Ac4PdO7 [C2/m] was studied in r²SCAN shifted to the HSE06 gap, where its theoretical absorption onset energy minus bandgap equals 0.36 eV, its absorption threshold for vertical transitions at α = 10 μm⁻¹ equals 3.56 eV, its α_direct at λ = 589 nm equals 0.00 per μm and its ideal solar cell efficiency for a 0.5 μm thick absorber with direct absorption only equals 9.4 %.
CaNbF₆ [No. 12] was studied in r²SCAN shifted to the HSE06 gap, where its refractive index at 589 nm in a direction 20° from the a axis equals 1.46, its nb(589 nm) equals 1.48 and its index of refraction at 589 nm for light polarized 52° from the c-axis equals 1.48.
Within r²SCAN + SOC, MgZr₂Co₃ [No. 123] is found to have an orbital contribution to the Zr magnetic moment with spins oriented along the a axis of -0.003 μ_B.
Within HSE06, Nb on Ti's site in Pb2Ti3O8 [C2/m] (site 4h at 0 0.26 0.5) (remark: further charges may be stable) is found to have an ε(+/0) − Ev of 2.29 eV and an Ec − ε(+/0) of 0.52 eV.
Within r2SCAN, AgZn₃InS₅ [No. 1] (at 1 GPa) (remark: without LO-TO splitting) is found to have a highest optical phonon frequency at Γ of 352 cm⁻¹.
ZrW2O8 [P-3m1] was studied in HSE06+BSE, where its EB of the lowest-lying direct exciton equals 1.156 eV, its E_opt (first bright exciton) equals 4.080 eV and its refractive index at λ = 589 nm from the Bethe–Salpeter equation equals 2.028.
Hf₂Pd₃ [No. 63] was studied in r2SCAN, where its reflectance at a wavelength of 450 nm equals 34 %, its reflectance at a wavelength of 550 nm equals 38 %, its reflectance at a wavelength of 633 nm equals 40 % and its reflectance at a wavelength of 650 nm equals 40 %.
Within r²SCAN+rVV10, Cs₂RbSn₂I₇ [No. 139] is found to have an electric field gradient Vzz at Cs of -2.26 ×10²¹ V/m², a quadrupole asymmetry parameter for cesium of 0.00, a Cs quadrupolar coupling magnitude of 0.187 MHz, a highest pure quadrupole resonance frequency of cesium of 0.040 MHz, an electric field gradient Vzz at Rb of 0.48 ×10²¹ V/m² and a quadrupole asymmetry parameter for rubidium of 0.00.
Within r²SCAN + SOC, holes in Y3Ag3TiS8 [R-3m] (remark: The undoped crystal's own electrons and holes change the coefficient by 10 μV/K or more up to 10¹⁹ per cm³ at 900 K, and the second set's often at heavier doping and lower temperature too. Those values hang on the gap, and on giving electrons and holes the same relaxation time. r2SCAN usually makes a gap too narrow. HSE06 gives these bands a gap of 1.70 eV) is found to have a S (600 K, doping 1e+18 cm⁻³) of 679 μV/K, a S (600 K, doping 1e+19 cm⁻³) of 485 μV/K, a S (600 K, doping 1e+20 cm⁻³) of 288 μV/K and a S (600 K, doping 1e+21 cm⁻³) of 109 μV/K.
Within r²SCAN+rVV10, K₂LiAgCl₄ [No. 74] is found to have a conduction-band effective mass along b of 0.41 m_0, a conduction-band effective mass along c of 0.45 m_0 and an electron effective mass along the a axis of 0.45 m_0.
Within r²SCAN+rVV10, Fm-3m PtIn2(111) on F-43m LiZnP(110) is found to have a shortest interatomic distance across the interface of 2.56 angstrom and an interface dipole (ID) of 0.42 eV.
Within r2SCAN, the 151Eu Mössbauer effect in EuMg₂H₆ [No. 123] is found to have a Eu isomer shift relative to EuF₃ of -11.9 mm/s, a Eu quadrupole coupling constant of 0.31 mm/s, an electric field gradient Vzz at Eu of 0.25 ×10²¹ V/m² and a quadrupole asymmetry parameter for europium of 0.00.
Electrons in Sr3Al2WO9 [P-3m1] was studied in r²SCAN + SOC, where its highest power factor normalised by the relaxation time at room temperature equals 19 ×10¹⁰ W/(m K² s), its highest power factor normalised by the relaxation time at 600 K equals 36 ×10¹⁰ W/(m K² s) and its highest power factor normalised by the relaxation time at 900 K equals 41 ×10¹⁰ W/(m K² s).
AcSiS₃ [No. 14] was studied in r²SCANh (remark: without LO-TO splitting), where its highest optical phonon frequency at Γ equals 601 cm⁻¹.
MgZnO2 [R-3m] was studied in r2SCAN, where its r2SCAN phonon thermal conductivity in the a direction at room temperature from Boltzmann transport theory equals 12.19 W/mK, its lattice thermal conductivity along the b axis at room temperature (BTE, r2SCAN) equals 12.19 W/mK, its lattice contribution to the c-axis thermal conductivity at room temperature from Boltzmann transport theory at the r2SCAN level equals 9.80 W/mK, its phonon mean-free-path at a normalised accumulated thermal conductivity of 0.5 at room temperature (Peierls–Boltzmann equation, r²SCAN) equals 16.6 nm, its isotope-pure κph at room temperature, averaged over directions (BTE, r2SCAN) equals 11.69 W/mK and its 4-phonon to total scattering rate ratio for heat-carrying modes (phonon BTE, r2SCAN, 300 K) equals 10.0 %.
melt-quenched amorphous 46.6CaO·22.7B2O3·30.7SiO2 was studied in r²SCAN+rVV10 (remark: a learned potential made the glass), where its harmonic heat capacity at 500 K equals 0.982 J/g·K and its harmonic heat capacity at 600 K equals 1.04 J/g·K.
spinel Yb₂MgS₄ was studied in r2SCAN, where its mean atomic volume equals 23.8 A^3/atom. In experiments on it, the volume is 23.49 Å³/atom (diffraction).
Within r2SCAN, Fe₆IrGa [No. 166] is found to have a total DOS at the Fermi energy calculated with SOC of 0.48 per eV per atom.
Sr₄RhAg₃ [No. 166] (on the lattice of Ca4RhAg3) was studied in HSE06, where its bulk modulus B0 equals 63 GPa.
Within r2SCAN, calcium oxide (CaO) [No. 194] (at 300 K) is found to have a cubic anharmonicity of the forces at classical thermal amplitudes as a percentage of the harmonic term of 16, a percent 4-phonon contribution to τ⁻¹ of heat-carrying phonons of 6 and a percent of lattice heat conduction due to interband phonon tunneling of 0.00.
Within r2SCAN, MnAsS [Pmn21] is found to have a ρλ along the worst axis of 39.2 ×10⁻¹⁶ Ω m².
YAgGa₂Al₂ [No. 164] was studied in r2SCAN, where its Y-4d N(EF) per eV per Y atom equals 0.18, its Ag-4d N(EF) per eV per Ag atom equals 0.030, its Ga-4s N(EF) per eV per Ga atom equals 0.067, its Ga-4p N(EF) per eV per Ga atom equals 0.12 and its Al-3p N(EF) per eV per Al atom equals 0.078.
Within HSE06, MgAs2O4 [P42/mbc] is found to have an enthalpy of formation of -1.72 eV atom⁻¹.
Within r²SCAN+rVV10, ZnIn₂SeS₃ [No. 10] is found to have an avg. Bader vol. (Zn) of 14.0 Å^3, an avg. Bader vol. (In) of 17.2 Å^3, an avg. Bader vol. (Se) of 33.3 Å^3 and an avg. Bader vol. (S) of 28.2 Å^3.